Measurements on WSe2 (monolayer, P63/mmc) find a hole mass of 0.45 m_e (monolayer, temperature dependence of Shubnikov-de Haas oscillation amplitude). r²SCAN+D4 gives 2H-WSe2 in P63/mmc a smallest energy separation to the next band among states near the valence band maximum of 0.42 eV, a hole effective mass in the lightest direction of 0.80 m0, a highest hole effective mass in any crystal direction of 0.94 m0, an energy separation to the next band at the valence band maximum of 1.01 eV and a mean conduction-band effective mass parallel to the layers of 0.55 m0.